Calculated properties

[r2SCAN+rVV10 with HSE06 band edges] Ba2MgBi2 (Cmc2_1), Mg monovacancy, under the most favorable growth conditions for the defect (remark: further charges may be stable): energy of defect formation with the Fermi level at the gap centre = 1.06 eV
[r2SCAN meta-GGA] SnGe6Si (I-4), (001) biaxial strain, ε = +2%: mean atomic volume = 24.4 A^3/atom
[r2SCAN meta-GGA] Zr2PdAl3 (R-3m), under uniaxial strain of +3% in the [1-100] direction: lowest zone-center optical phonon frequency (negative if imaginary) = 113.6 cm⁻¹
[r2SCAN+U+rVV10] CoCrCl6 (C2): calculated Eg^dir = 2.05 eV
[TPSSh] PbZn3Se2STe (Cm), constrained to the CdZn3Se2STe lattice: calculated Eg^dir = 1.947 eV
[r2SCAN+rVV10] C8H12CuN4O6V2 (P2_1/c): EFG Vzz (Cu) = -6.50 ×10²¹ V/m², ηQ(Cu) = 0.53, absolute value of eQV_zz/h at the copper nucleus = 34.6 MHz, maximum copper nuclear quadrupole resonance (NQR) frequency = 18.1 MHz, EFG Vzz (V) = -3.68 ×10²¹ V/m², ηQ(V) = 0.25
[r2SCAN meta-GGA] (010)-oriented Cu2HgGeTeS3 surface (Cm) (remark: on (010), next to Cu, Hg and S): E_ads(dissociated H2, adjacent fragments, r2SCAN) = 0.18 eV
[PET-OMat (a learned potential that was trained on PBE), at its own relaxed structure and not DFT's] PtCu3 (Pm-3m): formation energy = -0.14 eV/atom [measured: formation enthalpy = -43.19 kJ/mol (powder, direct synthesis calorimetry)]
[r2SCAN meta-GGA] SrPdGaSi2 (I-4m2): formation energy = -0.57 eV/atom
[DD-RSH-CAM] CuZn2AlTe4 (I-42m), Co on Zn's site: trap level Et − Ev (0/1-) = 2.55 eV, trap depth Ec − Et (0/1-) = 0.19 eV
[the study of a defect (r2SCAN, along one configuration coordinate)] zircon-type ScVO4 (I41/amd), Fe on V's site: FWHM of the defect emission band at 300 K = 0.64 eV, Huang–Rhys parameter S of the defect center = 13.4
[r2SCAN meta-GGA] Ca2Rh2Si (C2/c) (remark: metallic, and in good metals electrons carry most of the heat): ratio of bulk modulus to shear modulus = 2.62, longitudinal sound velocity = 4.81 km/s, shear-wave speed cs = 2.42 km/s, average sound velocity = 2.71 km/s, characteristic Debye temperature Θ = 297 K, glass limit of κ_lat = 0.73 W m⁻¹ K⁻¹
[DFT (PBEsol)] C8H6N2O2S4 (P-1): calculated Eg^dir = 1.149 eV
[r2SCAN+rVV10] C13H8ClNO3 (P-1): calculated Eg^dir = 2.15 eV
[r2SCAN meta-GGA] MnPt2 (I41/amd): net magnetic moment μ = 0.00 Bohr magnetons per atom
[r2SCAN+rVV10] Cs2LiHSe (Amm2): electron density-of-states effective mass = 1.9 m_0, conduction-band effective DOS at 300 K = 6.7e+19 per cm³, ΔE to next CB = 1.20 eV, effective mass of holes = 3.3 m_0, hole DOS mass mdh = 5.7 m_0, effective valence band density of states (300 K) = 3.4e+20 per cm³
[r2SCAN+rVV10] IrCo3Si2 (Pmc2_1), neutral Si-on-Ir antisite, 24 atoms/cell: DOS within ~0.4 eV of EF = 0.512 states/eV per atom, near-EF spin polarization = -25.02 %, net spin magnetization integrated over the cell = 7.7 μ_B, maximum site-projected spin moment = 1.331 μ_B
[r2SCAN meta-GGA] Ag2BeGeS4 (I-4): single-axis r.m.s. amplitude of vibration of Be at 0 K = 7.1 pm, single-axis r.m.s. amplitude of vibration of Be at 300 K = 10.9 pm, single-axis r.m.s. amplitude of vibration of S at 0 K = 5.2 pm, single-axis r.m.s. amplitude of vibration of S at 300 K = 10.7 pm, single-axis r.m.s. amplitude of vibration of Ge at 0 K = 4.1 pm, single-axis r.m.s. amplitude of vibration of Ge at 300 K = 9.2 pm
[r2SCAN+rVV10] PbSe (Cmcm): avg. Bader vol. (Pb) = 25.6 Å³, avg. Bader vol. (Se) = 31.2 Å³
[r2SCAN+rVV10] melt-quenched amorphous In0.88W0.12Ox (remark: a learned potential made the glass): material density = 6.99 g/cm^3
[r2SCAN+rVV10 shifted to the HSE06 gap] NaLiSn2Br6 (R3): energy at which direct absorption first reaches 1 per micrometre = 3.47 eV, calculated optical absorption onset relative to Eg = 0.10 eV, energy at which direct absorption first reaches 10 per micrometre = 3.72 eV, direct absorption coefficient at 589 nm = 0.00 per μm, ideal PCE at 0.5 μm absorber thickness (direct transitions only) = 1.3 %
[HSE06 hybrid DFT] Sr2AlNbO6 (I4/m) (remark: doubtful): effective mass of electrons = 0.87 m_0
[MACE-MPA-0 (machine-learned potential)] Zr3InB4 (Pmmm): mean atomic volume = 13.7 A^3/atom
[HISS] Ba2CuGe2O7 (P-42_1m): calculated band-gap energy = 4.77 eV
[the study of a defect (r2SCAN, along one configuration coordinate)] chalcopyrite-type ZnGeP2, Fe-on-Ge substitution: FWHM of the defect emission band at 300 K = 0.15 eV
[r2SCAN meta-GGA] Ba5Nb4O15 (P-3m1): mean atomic volume = 14.4 A^3/atom [measured: volume = 14.28 Å³/atom (298 K, diffraction)]
[DFT (PBEsol)] YZrCu2 (Amm2): mean atomic volume = 18.7 A^3/atom
[r2SCAN+rVV10] Ni(001) on TiO2(101) (rutile structure) (remark: this method failed a lab check: a work of adhesion's change between two substrates): reversible work per unit area to separate the interface into two free surfaces = 1.81 J m-2, work of adhesion Wad (at most 2γ_metal) = 1.81 J m-2, equilibrium contact angle = 112 degrees [measured: Ni on TiO2: work of adhesion = 1.76 J/m² (liquid metal, sessile drop)]
[r2SCAN+rVV10] La4RhPS2 (P2/m): mean Bader effective charge QB of La = 1.60 e, mean Bader effective charge QB of Rh = -1.70 e, mean Bader effective charge QB of P = -1.80 e, mean Bader effective charge QB of S = -1.46 e
[r2SCAN+rVV10] TiW2O8 (C2/m): net magnetic moment μ = 0.00 Bohr magnetons per atom
[HSE06+D3] (Te2S2)(SO3F)2 (P-1): calculated Eg^dir = 1.90 eV, D_calc = 3.46 g/cm^3, energy above the lowest-energy combination of other phases = 65 meV per atom
[r2SCAN meta-GGA] K2TiWN4 (I-4), neutral N vacancy, 40-atom cell: average outward displacement of the defect's nearest neighbors = -0.284 angstrom, max. displacement of host atoms = 1.093 angstrom